Calculated properties

When NaTl-type LiCd is calculated with r2SCAN meta-GGA, the theoretical band gap is 0.0 eV. When ScSb3Se6 [R-3m] is calculated with HSE06 hybrid DFT, the theoretical band gap is 0.4 eV. We ran r2SCAN+rVV10 on HgCdSnSe4 [I-4] and found that its theoretical band gap is 0.8 eV. We ran r2SCAN meta-GGA on Ba3Zn5In2O11 [F-43m, No. 216] and found that its theoretical band gap is 2.3 eV. We ran HSE06+D3(BJ) on TiSnTaS6 [P3m1, No. 156] (+1% [11-20] uniaxial strain) and found that its theoretical band gap is 0.0 eV. We ran HSE06 hybrid DFT on La2Rh2Sn3 [C2/m] and found that its theoretical band gap is 0.0 eV. When TlNpBr4 [C2/c, No. 15] is calculated with HSE06 hybrid DFT, the theoretical band gap is 3.0 eV. We ran HSE06 hybrid DFT on CaHf(SO4)3 [R3c] and found that its theoretical band gap is 6.7 eV. When LiAgMgSiSe3Te [P1, No. 1] is calculated with evGW0@PBEsol, the theoretical band gap is 2.5 eV. When ordered Na0.5Li1.5SrO2 [Cm, No. 8] is calculated with B3PW91, the theoretical band gap is 5.4 eV. When ε-niobium mononitride [P63/mmc, No. 194] (at 6 GPa) is calculated with PBEsol+SOC, the theoretical band gap is 0.0 eV. In experiments on NbN (Fm-3m) at ambient pressure, the band gap is 0 eV (a metal, no gap). When Cs2CdZrS4 [Fddd] is calculated with HSE06 hybrid DFT, the theoretical band gap is 4.0 eV. We ran r2SCAN meta-GGA on K3Cu3P2 [R-3m, No. 166] and found that its theoretical band gap is 1.4 eV. When Li2Ta2SeO3 [P3m1, No. 156] is calculated with HSE06 hybrid DFT, the theoretical band gap is 1.9 eV. When ordered PbS0.25Se0.25Te0.5 [R3m, No. 160] is calculated with rMS-RPBEl, the theoretical band gap is 1.1 eV. We ran WC on Co5Ga [Cmmm, No. 65] (ISPIN = 1) and found that its theoretical band gap is 0.0 eV. We ran HSE06 hybrid DFT on ordered Ba0.25Sr0.5Ca0.25Te [P2/m, No. 10] and found that its theoretical band gap is 2.4 eV. When V2ZnN [P63/mmc, No. 194] (in the unit cell of Ti2ZnN) is calculated with WC, the theoretical band gap is 0.0 eV. When CaSnWO6 [P-31c, No. 163] is calculated with HSE06 hybrid DFT, the theoretical band gap is 4.1 eV. We ran r2SCAN meta-GGA on La2Ni4IrGe3 [P-4m2, No. 115] and found that its theoretical band gap is 0.0 eV. We ran HSE06 hybrid DFT on Rb2LuCuCl6 [Fm-3m, No. 225] and found that its theoretical band gap is 4.5 eV. We ran MS0 on a slab cut parallel to the (100) plane of Sc3SiN (thickness: approx. 9 Å, indexing: ordered cell, substitution: Lu for outermost Sc) and found that its theoretical band gap is 0.0 eV. When C-type lutetium(III) oxide is calculated with GW (G₀W₀@r2SCAN), the theoretical band gap is 5.9 eV. Experiment gives Lu2O3 (Ia-3) a band gap of 5.8 eV (cubic). When Sr2AlGeP [P21/m, No. 11] is calculated with HSE06 hybrid DFT, the theoretical band gap is 0.7 eV.